[r2SCAN+rVV10 with HSE06 band edges] Pm-3m BaMoO3(111) on Cmcm Ta3N5(110) (remark: this method failed a lab check: a barrier's change between two metals on one substrate): electron barrier height = 0.24 eV, hole barrier height = 1.99 eV
[r2SCAN] Pd5Zn (R32): Pd 4d partial density of states at the Fermi level per eV per Pd atom = 1.52, Zn 3d partial density of states at the Fermi level per eV per Zn atom = 0.011
[r2SCAN] zirconium carbosulfide MAX phase: net spin moment = 0.0 μB per atom
[r2SCAN] orthorhombic Sc2Fe5C4 (Fmmm): Sc 3d partial density of states at the Fermi level per eV per Sc atom = 0.94, Fe 3d partial density of states at the Fermi level per eV per Fe atom = 0.92, C 2p partial density of states at the Fermi level per eV per C atom = 0.14
[r2SCAN+rVV10 with HSE06 band edges] rhombohedral K3Au3Sb2 (R-3m), potassium-on-gold antisite: (+1/0) thermodynamic transition level above the valence band edge = 0.16 eV, donor ionization energy (+1/0) = 1.23 eV
[r2SCAN+rVV10] tetragonal BaIrB (P4/nmm): net spin moment = 0.0 μB per atom
[r2SCAN] Nb3C2 (R-3c), (0001) surface, 15.0 Å film: average nearest-neighbour interatomic distance = 2.133 Å, vertical distance between the film's topmost and bottommost nuclei = 14.18 Å, minimum distance between any two atoms = 2.031 Å
[r2SCAN] perovskite lanthanum rhodate, evaluated at temperature T = 300 K: third- to second-order force ratio F3/F2 in percent at classical thermal displacements = 17, four-phonon percentage of the total scattering rate of heat-carrying phonons = 6, off-diagonal contribution to lattice thermal conductivity in percent = 6
[r2SCAN+rVV10] cubic La4P3 (I-43d): Drude plasma frequency = 2.32 eV, root-mean-square Fermi velocity = 2.26 ×10⁵ m/s, interconnect figure of merit ρλ = 21.6 ×10⁻¹⁶ Ω m²
[LDA] rutile germanium dioxide: lowest zone-centre optic mode frequency (negative when imaginary) = 148.5 1/cm, average high-frequency dielectric constant = 4.298, static refractive index n(0) averaged over directions = 2.073, birefringence Δn (ne − no) = 0.076; vs measured: electronic permittivity 4.4 (along c), refractive index 2.016 (crystalline, 6-coordinated Ge, at 589 nm, mean over crystal directions if anisotropic); GeO2 (hexagonal, P3121): size of the birefringence 0.04
[r2SCAN+rVV10] monoclinic Sr3CeTh2As6 (C2/m): electron effective mass for density of states calculations = 18 m_e, NC (300 K) = 1.9e+21 per cm³, energy separation between the two lowest conduction bands = 0.10 eV, hole effective mass mh* = 0.79 m_e, hole density-of-states effective mass = 1.3 m_e, Nv at room temperature = 3.7e+19 per cm³
[r2SCAN+U] calcite-type VBO3 (R-3c), at 300 K: κL ∥ a (within one 100 nm grain) = 21 W/(m·K), b-axis κph within one 100 nm crystallite = 21 W/(m·K), grain-interior phonon thermal conductivity parallel to c at 100 nm grain size = 19 W/(m·K)
[MACE-MPA-0 (machine-learned potential)] hexagonal CaAu3B (P-6m2): lowest zone-centre optic mode frequency (negative when imaginary) = -37.76 1/cm
[r2SCAN] monoclinic Nb6W2Mo (C2/m): Drude plasma frequency = 6.97 eV, root-mean-square Fermi velocity = 5.77 ×10⁵ m/s, interconnect figure of merit ρλ = 6.49 ×10⁻¹⁶ Ω m², lowest plasma frequency ωp = 6.32 eV, maximum plasma frequency = 7.85 eV, ρ × λ (best axis) = 5.12 ×10⁻¹⁶ Ω m²
[a fit to the RPA's screening (on r2SCAN's bands)] monoclinic Ag2HgSiSe3S (Cm): inverse screening length μ = 1.21 Å⁻¹
[r2SCAN+U and HSE06] RbVF4·2H2O (C2/c): static k value = 6
[r2SCAN] tetragonal Sc5CoAu4 (P4/mmm): electric field gradient Vzz at Co = 1.41 ×10²¹ V/m², asymmetry parameter η of the Co EFG tensor = 0.00, size of the Co NMR quadrupolar coupling CQ = 14.3 MHz, position of the highest-frequency peak in the cobalt NQR spectrum = 3.07 MHz
[r2SCAN+rVV10] P6/mmm hafnium diboride (10-11) with a R-3m PdCoO2(01-12) overlayer: work of separation = 2.85 J m⁻², shortest distance across the interface = 1.47 Å, work function of PdCoO2 minus that of HfB2 = 0.63 eV
[r2SCAN] orthorhombic Pd5AgAu6 (Cmmm): number of electrons in occupied 4d states per Pd atom = 9.4, occupied Pd 4d band centre relative to EF = -2.01 eV, number of electrons in occupied 4d states per Ag atom = 9.9, occupied Ag 4d band centre relative to EF = -4.26 eV, number of electrons in occupied 5d states per Au atom = 9.7, occupied Au 5d band centre relative to EF = -4.04 eV
[r2SCAN+rVV10] Mg2TeS (P3m1): energy above hull (E_hull) = 91 meV/atom, cohesive energy = 3.58 eV/atom, ρ = 3.14 g cm⁻³, spin-orbit-corrected formation energy per atom = -1.269 eV/atom
[PET-OMat-S (machine-learned potential)] rhombohedral Cs2KCu3As2 (R-3m): elastic stiffness c11 = 27.99 GPa, elastic stiffness c12 = 7.84 GPa, elastic stiffness c13 = 15.72 GPa, elastic stiffness c33 = 43.34 GPa, elastic stiffness c44 = 4.46 GPa, maximum phonon frequency at Γ (simulation cell) = 273.2 1/cm
[HSE06 + SOC] triclinic BiMgO(AsO4) (P-1), p-type transport: Seebeck coefficient at room temperature and a carrier concentration of 1e+18 cm⁻³ = 638 μV K⁻¹, Seebeck coefficient at room temperature and a carrier concentration of 1e+19 cm⁻³ = 440 μV K⁻¹, Seebeck coefficient at room temperature and a carrier concentration of 1e+20 cm⁻³ = 248 μV K⁻¹, Seebeck coefficient at room temperature and a carrier concentration of 1e+21 cm⁻³ = 92 μV K⁻¹
[r2SCAN] Pb2HfNbO6 (P4/mmm), P4/mmm order with 67% unlike pairs: electronic density of states near the Fermi level (within about 0.4 eV) = 0.403 states/eV per atom, energy relative to the Fm-3m ordering = 1.882 meV/atom
[DD-RSH-CAM] Zn4P6N12S (I-43m), N vacancy (remark: further charges may be stable): (-2/-3) thermodynamic transition level above the valence band edge = 6.64 eV, (-2/-3) thermodynamic transition level below the conduction band edge = 0.20 eV